Computed values

Ti$_5$Mo (space group No. 38) by GGA-PBEsol → calculated bandgap energy 0.00 eV
BeIn$_2$Se$_4$ (space group No. 82) by HSE → calculated bandgap energy 2.20 eV
γ-AgI by DD-RSH-CAM with spin-orbit coupling → calculated bandgap energy 3.25 eV; vs expt.: band gap = 2.8 eV (zincblende)
BaPbI (space group No. 166), freestanding sheet, N = 2 layers by HSE03 → calculated bandgap energy 0.00 eV
monoclinic InGaAl2N3Sb (space group #6), lattice fixed to that of InGaAl2N3As by HSE → calculated bandgap energy 0.00 eV
Ce$_5$B$_2$N$_6$ (space group No. 12) by HSE → calculated bandgap energy 0.00 eV
Mg3Mn2HgS6 (space group P3m1) by B3PW91 (remark: not the ground state) → calculated bandgap energy 2.38 eV
Na4BaP2 (space group R-3m) by AM05 → calculated bandgap energy 0.88 eV
double perovskite La$_2$MgTiO$_6$ by HSE → calculated bandgap energy 5.01 eV
GaAl$_7$N$_8$ (space group No. 8) by HSE → calculated bandgap energy 5.24 eV
ScGaSiO$_5$ (space group No. 62) by r²SCAN → calculated bandgap energy 4.45 eV
K$_2$CdGe (space group No. 63), under 3 GPa pressure by rSCAN (remark: doubtful: the gap is so narrow that the bands may be crossed or inverted) → calculated bandgap energy 0.11 eV
CsBaF3 (space group C2/c) by r²SCAN → calculated bandgap energy 6.42 eV
CaMg2S3 (space group P-3m1) by TASK → calculated bandgap energy 4.09 eV
CsRb(NO3)2 (space group C2/c) by HSE → calculated bandgap energy 5.20 eV
K2Cr2VS6 (space group C2/m) by HSE → calculated bandgap energy 0.91 eV
Rb$_2$PtS$_2$ (space group No. 71), in the unit cell of K$_2$PtS$_2$ by HSE12s+SOC → calculated bandgap energy 2.64 eV
NbV$_3$O$_{10}$ (space group No. 1), under 3 GPa pressure by GGA-PBEsol → calculated bandgap energy 1.28 eV
chalcopyrite AgInS2 (space group I-42d) by HSE → calculated bandgap energy 1.55 eV; vs expt.: band gap = 1.87 eV (300 K)
La$_2$CuAl$_6$Si$_4$ (space group No. 166) by r²SCAN → calculated bandgap energy 0.00 eV
Ag5PTe2S4 (space group Amm2) by HSE → calculated bandgap energy 0.00 eV
MgNi$_2$O$_4$ (space group No. 59) by r2SCAN+U → calculated bandgap energy 0.00 eV
K$_2$Ag$_2$MgBr$_6$ (space group No. 12) by HSE → calculated bandgap energy 3.34 eV
La$_6$As$_2$TeSe$_3$ (space group No. 12) by HSE → calculated bandgap energy 0.00 eV
MgZn$_3$S$_4$ (space group No. 215) by GW (G0W0 from r2SCAN) → calculated bandgap energy 4.02 eV; vs expt.: Zn0.75Mg0.25S (alloy, P63mc): band gap = 3.95 eV (film, 300 K, optical transmission)
K2NiF4-type Ca$_2$SiO$_4$, (100) slab, slab thickness = 7.1 Å by HSEsol → calculated bandgap energy 3.89 eV
K2CoCr4O14·2H2O (space group P-1) by r2SCAN+U → calculated bandgap energy 2.14 eV
C$_9$H$_{10}$BF$_4$NO$_2$ (space group No. 2) by HSE → calculated bandgap energy 3.65 eV
Ag$_2$CuAl (space group No. 99), (110) slab, slab thickness = 4.3 Å by HSE → calculated bandgap energy 0.00 eV
Hg$_3$Se$_2$Br$_2$ (space group No. 12), geometry from r2SCAN plus rVV10 nonlocal correlation by evGW0 → calculated bandgap energy 2.86 eV; vs expt.: band gap = 2.22 eV (direct)
NaLi$_2$Ba$_3$H$_9$ (space group No. 164) by HSE → calculated bandgap energy 3.18 eV
Ni$_3$Ag$_6$InSb (space group No. 8) by HSE → calculated bandgap energy 0.00 eV